Calculated properties

* tetragonal U2Rh2In (space group P4/mbm, No. 127): r2SCAN meta-GGA bandgap calculated with spin–orbit coupling (SOC) 0.00 eV; vs experiment: band gap 0 eV (a metal, no gap)
* orthorhombic Bi2Se3, native Bi interstitial (Bi(i)): r2SCAN+rVV10 with HSE06 band edges E_ZPL (hole capture, initial charge +1) 0.87 eV, relaxation energy E_rel (hole capture, initial charge +1) 0.29 eV, average phonon energy for hole capture in charge state +1 12 meV, lower limit on the Huang–Rhys factor for hole capture by a center of charge +1 24.2, classical activation energy for non-radiative capture of a hole by the defect with charge +1 0.30 eV, emission peak energy for radiative hole capture in charge state +1 0.58 eV
* Ti8Ni3Ru (space group P4/mmm): r2SCAN meta-GGA plasma energy ħω_p 3.87 eV, root-mean-square Fermi velocity 3.42 ×10⁵ m/s, λ × ρ0 11.7 ×10⁻¹⁶ Ω m², ħω_p,min 2.67 eV, highest plasma frequency ωp in any direction 4.35 eV, electrical resistivity times electron mean free path (ρ·λ) for transport along the best axis 9.26 ×10⁻¹⁶ Ω m²
* hexagonal Ni6PtSb (space group P-6m2, No. 187): r2SCAN meta-GGA Re(ε) at 633 nm -9.8, Im(ε) at 633 nm 22
* triclinic C9H11ClN4 (space group P-1, No. 2): r2SCAN+rVV10 elastic modulus c24 2.1 GPa, elastic modulus c25 0.0 GPa, elastic modulus c26 -1.8 GPa, elastic modulus c34 -3.1 GPa, elastic modulus c35 1.2 GPa, elastic modulus c36 0.0 GPa
* cubic Na8GeAs4 (space group Fd-3m, No. 227), native As interstitial (As(i)), at the defect's most favorable μ limit: r2SCAN with HSE06 band edges formation energy ΔEf with the Fermi level at the center of the bandgap 0.90 eV
* trigonal BaTa2O6 (space group P-31m, No. 162), Fe incorporated on the Ta sublattice (Fe(Ta)): r2SCAN with HSE06 band edges zero-phonon transition energy for electron capture by the q = -1 defect 3.04 eV, Franck-Condon shift dFC for capture of an electron by a center of charge -1 1.37 eV, average phonon energy for electron capture in charge state -1 71 meV, classical electron capture barrier ΔEb (initial charge -1) 0.51 eV, peak emission energy Eem for electron capture at charge -1 (if radiative) 1.67 eV, spectral width of the emission at T = 300 K (e⁻ capture, initial q = -1) 0.78 eV
* monoclinic Fr2Rb3IO6 (space group C2/m, No. 12): r2SCAN shifted to the HSE06 gap refractive index at 589 nm for light polarized almost perpendicular to the bc plane 1.79, index of refraction along b at a wavelength of 589 nm 1.81, refractive index n for 589 nm light polarised at 4° to the c axis 1.82
* monoclinic Zr3ZnAl3 (space group C2/m, No. 12): r2SCAN meta-GGA ρλ along the worst axis 37.6 ×10⁻¹⁶ Ω m²
* trigonal RbNa2RhH6 (space group P-3m1, No. 164): r2SCAN shifted to the HSE06 gap direct absorption onset at α = 1 μm⁻¹ 3.66 eV, calculated blueshift of the absorption onset from the bandgap 0.20 eV, direct absorption onset at α = 10 μm⁻¹ 4.67 eV, 589 nm absorption coefficient due to k-conserving transitions 0.00 per μm, ideal solar cell efficiency η (thickness L = 0.5 μm, direct absorption) 0.8 %
* orthorhombic NiZrSnS3 (space group Cmcm, No. 63): r2SCAN+rVV10 density of states at the Fermi level 0.064 per eV per atom
* Sm4N2S3 (space group C2/m): r2SCAN meta-GGA (remark: without LO-TO splitting) highest phonon wavenumber at q = 0 (without LO–TO splitting) 637 cm⁻¹
* trigonal Y2Cu7Al12 (space group P-3, No. 147): r2SCAN meta-GGA energy width ΔE of the hyperbolic window 0.00 eV, mean imaginary dielectric constant ε₂ due to interband transitions at wavelengths of 800 to 2500 nm 51
* monoclinic CuNb2O6 (space group C2/m, No. 12): r2SCAN+U maximum sphere-projected spin moment 0.73 Bohr magnetons
* La5Ga2Sb (space group I4/mcm): r2SCAN meta-GGA density ρ 6.41 g cm⁻³
* monoclinic CsCrP2O7 (space group P2_1/c, No. 14): r2SCAN+U and HSE06 ε∞ 2.85, ionic dielectric constant ε_ion 3.56, refr. index 1.69, birefringence δ 0.017, below-bandgap Fresnel reflectance 0.066, electronic polarisability 14.0 Å³ per formula unit
* orthorhombic MoO2F2 (space group Pmc2_1, No. 26): r2SCAN+rVV10 atomic volume 19.6 Å³ per atom
* Ni(110) (Fm-3m) on top of CdS(11-20) (P6_3mc): r2SCAN+rVV10 with HSE06 band edges (remark: this method failed a lab check: a barrier's change between two metals on one substrate) n-type barrier height -0.00653 eV, p-type barrier height 2.20 eV; vs experiment: Ni on CdS: Schottky barrier for electrons 0.45 eV (300 K, n-type; average where reported values spread)
* trigonal RbPbCrCl6 (space group P312, No. 149): r2SCAN+U+rVV10 maximum sphere-projected spin moment 2.74 Bohr magnetons
* Li5CrBr2Cl6 (space group Cmmm): r2SCAN+U magnetic moment at the Cr site 2.79 Bohr magnetons
* cubic Co7Ni (space group Fm-3m, No. 225): r2SCAN meta-GGA plasma energy ħω_p 7.23 eV, root-mean-square Fermi velocity 5.27 ×10⁵ m/s, λ × ρ0 7.36 ×10⁻¹⁶ Ω m², charge-current spin polarization Pj 64 %
* rhombohedral Ba3Cr2O8 (space group R-3m, No. 166): r2SCAN+D3 Cr spin magnetic moment ms 0.74 Bohr magnetons
* La2Ge2Se (space group R-3m): r2SCAN+rVV10 bulk modulus B0 70 GPa
* CaAg4Al8Si (space group P4mm): r2SCAN meta-GGA Re(ε) at 633 nm 6.1, Im(ε) at 633 nm 14
* AgCuGa2Te2Se2 (space group C2), Ga vacancy, site 2b at 0 0.27 0.5: r2SCAN+rVV10 with HSE06 band edges (remark: further charges may be stable) number of unpaired electrons in the -2 charge state 1, number of unpaired electrons in the -3 charge state 0.00
* RuIn2 (space group P4/mmm): r2SCAN meta-GGA mean imaginary dielectric constant ε₂ due to interband transitions at wavelengths of 800 to 2500 nm 6.4
* inverse weberite MnGaF5·2H2O: r2SCAN+U dE_g/dP -35.4 meV/GPa, calculated band-gap deformation potential dE_g/d ln V 2.06 eV, calculated rate of change of the minimum vertical gap with the natural logarithm of volume 2.08 eV, volume dependence of the magnetic moment, ∂ln m/∂ln V 0.01, hydrostatic bulk modulus 58.2 GPa
* tetragonal Rh3NiZn4 (space group P4/mmm, No. 123), Ag incorporated on the Rh sublattice (Ag(Rh)) (8-fold site), 1 out of 12: TM (remark: doubtful: it includes the strain energy of another functional's geometry) substitution energy E_sub 0.17 eV
* rhombohedral Ca3NiMnO6 (space group R-3c, No. 167), -1.2% equibiaxial strain in (11-20): TASK (remark: not the ground state) magnetic moment per atom 0.45 μ_B/atom
* alpha-Zn3V2O8: r2SCAN meta-GGA αe 4.47, electron polaron binding energy 298 meV, dimensionless Fröhlich hole–phonon coupling constant 2.89, stabilisation energy of the hole polaron 187 meV, averaged LO-phonon energy ELO 62 meV
* monoclinic DyNi2B2 (space group C2/c, No. 15): r2SCAN meta-GGA atomic volume 11.9 Å³ per atom
* orthorhombic CsGdZnSe3 (space group Cmcm, No. 63), absolute temperature 600 K: r2SCAN+rVV10 κL along a in a single 100 nm grain 1.0 W m⁻¹ K⁻¹, b-axis lattice thermal conductivity of a single 100 nm grain 0.30 W m⁻¹ K⁻¹, intragrain lattice thermal conductivity along c for a grain size of 100 nm 0.61 W m⁻¹ K⁻¹